{"formula": "In5Sb4Bi", "sg": "R3m", "case": "+1.6% (0001) biaxial strain", "xc": "GGA-PBEsol", "volume [Å³/atom]": 36}
{"formula": "LaPd2Be2C", "sg": "I4/mmm", "xc": "r2SCAN meta-GGA", "ρ [g/cm³]": 7.10, "energy above the lowest-energy combination of other phases [meV/atom]": 115, "cohesive energy per atom [eV/atom]": 5.03, "total DOS at the Fermi energy [per eV per atom]": 0.21}
{"formula": "BeZnS2", "sg": "P-4m2", "case": "-0.5% strain applied along the [100] axis", "xc": "PBEsol on HSE06 bands + SOC", "electron mobility (directional average, 300 K) [cm²/Vs]": 155.9, "electron mobility along the stress direction at 300 K [cm²/Vs]": 126.2, "mean electron mobility transverse to the applied stress at 300 K [cm²/Vs]": 170.8, "Tr(μh)/3 at T = 300 K [cm²/Vs]": 93.76, "μh along the stress axis at 300 K [cm²/Vs]": 146.0, "mean transverse hole mobility μh (⊥ loading axis, T = 300 K) [cm²/Vs]": 67.63}
{"formula": "LiMn4O8", "sg": "I4_1/a", "experiment": "LiMn4O8 (P213): volume = 10.42 Å³/atom (293 K, diffraction)", "xc": "r2SCAN+U", "volume [Å³/atom]": 9}
{"formula": "Mn2Ni2N", "sg": "P4/mmm", "xc": "r2SCAN meta-GGA", "volume [Å³/atom]": 11}
{"formula": "LaTe3", "sg": "Cmcm", "case": "sheet, 1 layer", "xc": "PBE+D3(BJ)", "remark": "doubtful", "cleaving energy [J m⁻²]": 0.5}
{"formula": "spinel CdAl2O4", "sg": "Fd-3m", "xc": "GGA-PBEsol", "ρ [g/cm³]": 5.174, "mean nearest-neighbor separation [Å]": 1.968, "lattice parameter along the a axis [Å]": 8.394, "mean Cd-site bond distance (CN = 4) [Å]": 2.109}
{"formula": "CaN2", "sg": "I4/mmm", "xc": "r2SCAN+rVV10", "largest plasma energy ħω_p along any direction [eV]": 7.12, "difference between the maximum and minimum plasma frequencies [eV]": 2.42}
{"formula": "K2PtTe2", "sg": "Immm", "case": "temperature: 300", "xc": "self-consistent phonons (a learned potential corrected by r2SCAN+rVV10, on DFT's structure as the potential relaxed it when warm)", "minimum static SCPH frequency in the supercell at 300 K with a machine-learned potential corrected to r2SCAN [cm^-1]": 11, "lowest static phonon frequency among unit-cell-doubling modes at 300 K from SCPH using an r²SCAN-corrected interatomic potential [cm^-1]": 16, "static-limit frequency of the softest q = 0 optical phonon at 300 K from SCPH with a machine-learned force field corrected to r²SCAN [cm^-1]": 47, "anharmonicity score σ^A at 300 K from SCPH using an r2SCAN+rVV10-corrected MLIP": 0.22, "V(300 K) from SCPH with an ML potential corrected to r²SCAN [Å³/atom]": 32.38, "F_vib(300 K, SCPH, r2SCAN-corrected MLIP) [meV/atom]": -59.0}
{"formula": "ordered In0.6Ga0.4P0.6As0.4(010) slab", "sg": "Cm", "case": "6.2 Å thin film", "xc": "r2SCAN meta-GGA", "remark": "doubtful: it includes the strain energy of another functional's geometry", "surface formation energy [J m⁻²]": 0.7}
{"formula": "ordered In0.5Al0.5N", "sg": "P3m1", "case": "-1.6% (0001) biaxial strain", "experiment": "In0.5Al0.5N (alloy, wurtzite, P63mc): optical gap = 2.56 eV (film, sputtered on sapphire, degenerate n-type 10^20-10^21 cm-3, Burstein-Moss shifted)", "xc": "GW (G0W0 from PBE)", "computed band gap [eV]": 1.8}
{"formula": "Y2MgSe4", "sg": "Fd-3m", "xc": "GGA-PBE", "formation energy [eV/atom]": -1.7}
{"formula": "AgInSnSe4", "sg": "I-4", "xc": "r2SCAN+rVV10", "ρ [g/cm³]": 5.49, "energy above the lowest-energy combination of other phases [meV/atom]": 16, "cohesive energy per atom [eV/atom]": 3.33}
{"formula": "Rb2TeO3", "sg": "P-3", "xc": "r2SCAN meta-GGA", "ρ [g/cm³]": 4.18, "energy above the lowest-energy combination of other phases [meV/atom]": -108, "cohesive energy per atom [eV/atom]": 3.66}
{"formula": "Li2CaGeO4", "sg": "I-42m", "experiment": "volume = 10.89 Å³/atom (diffraction)", "xc": "rigid-ion Morse (force field)", "volume [Å³/atom]": 11}
{"formula": "Ba15SrTi16O48", "sg": "R3m", "xc": "r2SCAN+rVV10", "ρ [g/cm³]": 5.98, "energy above the lowest-energy combination of other phases [meV/atom]": 1, "cohesive energy per atom [eV/atom]": 6.62}
{"formula": "ordered Mg0.5Zn0.5O", "sg": "P3m1", "case": "neutral interstitial hydrogen (H_i), 36-atom supercell at -1.5% (0001) epitaxial strain", "experiment": "Mg0.5Zn0.5O (alloy): band gap = 4.5 eV (film)", "xc": "PBE+D3(BJ)", "computed maximum bandgap in the neighbourhood of the Fermi energy [eV]": 1.746, "computed HOMO-LUMO energy gap ΔEHL [eV]": 0.000}
{"formula": "cubic perovskite KMgH3", "xc": "r2SCAN+rVV10", "pressure derivative of the average refractive index (dn/dP) [10⁻³ per GPa]": 2.48, "maximum stress-optic coefficient [per TPa]": 9.4, "maximum M2 (longitudinal acoustic mode) [10⁻¹⁵ s³/kg]": 0.60, "max. Brillouin FOM (n⁷p²/ρv) [10⁻⁹ m² s/kg]": 45.3}
{"formula": "LuTeBr", "sg": "P4/mmm", "xc": "HSE06 hybrid DFT", "computed band gap [eV]": 1.1}
{"formula": "Cu4Hg2Cd5S9", "sg": "C2", "xc": "r2SCAN meta-GGA", "formation energy [eV/atom]": -0.5}
{"formula": "Pd5InSe", "sg": "P4/mmm", "xc": "r2SCAN, from the optical spectrum", "free-carrier plasma frequency ωp [eV]": 3.37}
{"formula": "BaBiO2Cl", "sg": "Cmcm", "xc": "r2SCAN meta-GGA", "r2SCAN product of volumetric thermal expansion coefficient and isothermal bulk modulus at 300 K [MPa/K]": 2.25, "adiabatic temperature change with pressure dT_ad/dP (300 K, r2SCAN) [K/GPa]": 10.8}
{"formula": "Ti4CN2", "sg": "I4/mmm", "xc": "optB88-vdW", "remark": "doubtful: it includes the strain energy of another functional's geometry", "formation energy [eV/atom]": -1.5}
{"formula": "Hg3Te2I2", "sg": "R32", "xc": "rev-vdW-DF2", "formation energy [eV/atom]": -0.2}